r²SCAN+rVV10 gives C7H12N6 (P-1) a C44 of 13.1 GPa, a C55 of 19.5 GPa, a C66 of 14.6 GPa, a C14 of 0.9 GPa, a C15 of 2.6 GPa and a C16 of -13.5 GPa. DFT (r2SCAN) predicts that La3Ni2Si4 (C2/m) has a C44 of 48.6 GPa, a C55 of 55.7 GPa, a C66 of 52.7 GPa, a C15 of -8.0 GPa, a C25 of -6.6 GPa and a C35 of -11.1 GPa. DFT (r2SCAN) gives La2NSe (R-3m) a C11 of 145 GPa, a C12 of 66.5 GPa, a C13 of 69.1 GPa, a C33 of 158 GPa, a C44 of 62.2 GPa and a C14 of 12.1 GPa. DFT (r2SCAN) gives rutile MgF2 (P42/mnm) a C11 of 144 GPa, a C12 of 95.6 GPa, a C13 of 65.3 GPa, a C33 of 209 GPa, a C44 of 57.1 GPa and a C66 of 102 GPa. As measured, it has a C11 of 140.8 GPa (single crystal, 300 K), a C12 of 87 GPa (tetragonal, single crystal, 298 K), a C13 of 62 GPa (single crystal), a C33 of 205.3 GPa (298 K, ultrasonic pulse superposition), a C44 of 56.4 GPa (tetragonal, single crystal, 298 K) and a C66 of 95.6 GPa (single crystal, 300 K). DFT (r2SCAN) predicts that Ca2Rh2Sn (Immm) has a C11 of 154 GPa, a C12 of 82.9 GPa, a C13 of 60.6 GPa, a C22 of 156 GPa, a C23 of 39.1 GPa and a C33 of 91.9 GPa. r²SCAN+rVV10 and r²SCAN gives GaAlSb2 (R3m) a C11 of 107 GPa, a C12 of 34.6 GPa, a C13 of 28.5 GPa, a C33 of 113 GPa, a C44 of 29.5 GPa and a C14 of -9.0 GPa. DFT (r2SCAN) gives BFe2La2Si2 (C2/m) a C46 of 2.5 GPa. DFT (r2SCAN) predicts that GaPt2Sc3 (P4/mmm) has a C11 of 170 GPa, a C12 of 118 GPa, a C13 of 91.1 GPa, a C33 of 156 GPa, a C44 of 61.7 GPa and a C66 of 65.2 GPa. DFT (r2SCAN) gives Mn4TiV3 (Pmmm) a C44 of 88.5 GPa, a C55 of 71.8 GPa and a C66 of 64.1 GPa. r²SCAN+U gives AgC2NiO6 (C2/c) a C46 of 10.1 GPa. DFT (r2SCAN) predicts that MnPdPtGa (I-4m2) (remark: elastically unstable) has a C11 of 276 GPa, a C12 of 88.9 GPa, a C13 of 140 GPa, a C33 of 253 GPa, a C44 of 71.1 GPa and a C66 of -1.8 GPa. r²SCAN+rVV10 gives YBi3Se6 (P21/m) a C44 of 9.8 GPa, a C55 of 10.2 GPa, a C66 of 21.5 GPa, a C15 of 2.1 GPa, a C25 of 3.8 GPa and a C35 of -0.6 GPa.